[r2SCAN, quasi-harmonic to first order] clinoenstatite-type MgGeO3: mean linear thermal expansion coefficient at 300 K from r2SCAN = 8.0 ppm/K, average linear thermal expansion coefficient from 300 to 1000 K calculated with r2SCAN = 9.8 ppm/K, thermodynamic Gruneisen parameter γth at T = 300 K from the r2SCAN meta-GGA = 1.05, constant-volume thermal pressure coefficient at 300 K from the r2SCAN functional = 2.84 MPa/K, αa (300 K, r2SCAN) = 9.2 ppm/K, αb (300 K, r2SCAN) = 10.5 ppm/K [experimental value: MgGeO3 (R-3): linear thermal expansion coefficient = 7.77 10⁻⁶/K (333 K, X-ray powder diffraction), linear thermal expansion coefficient = 6.84 10⁻⁶/K (in the basal plane, 315 K, X-ray powder diffraction)]
[r2SCAN, quasi-harmonic to first order] Be2SnSiP4 (space group I-4): mean linear thermal expansion coefficient at 300 K from r2SCAN = 5.0 ppm/K, average linear thermal expansion coefficient from 300 to 1000 K calculated with r2SCAN = 6.5 ppm/K, thermodynamic Gruneisen parameter γth at T = 300 K from the r2SCAN meta-GGA = 0.72, constant-volume thermal pressure coefficient at 300 K from the r2SCAN functional = 1.28 MPa/K, αa (300 K, r2SCAN) = 4.8 ppm/K, αb (300 K, r2SCAN) = 4.8 ppm/K
[r2SCAN, quasi-harmonic to first order] Gd3GaO6 (space group #36): mean linear thermal expansion coefficient at 300 K from r2SCAN = 8.6 ppm/K, average linear thermal expansion coefficient from 300 to 1000 K calculated with r2SCAN = 9.7 ppm/K, thermodynamic Gruneisen parameter γth at T = 300 K from the r2SCAN meta-GGA = 1.51, constant-volume thermal pressure coefficient at 300 K from the r2SCAN functional = 3.63 MPa/K [experimental value: linear thermal expansion coefficient = 9.76 10⁻⁶/K (polycrystal, 298 to 1273 K, high-temperature X-ray diffraction)]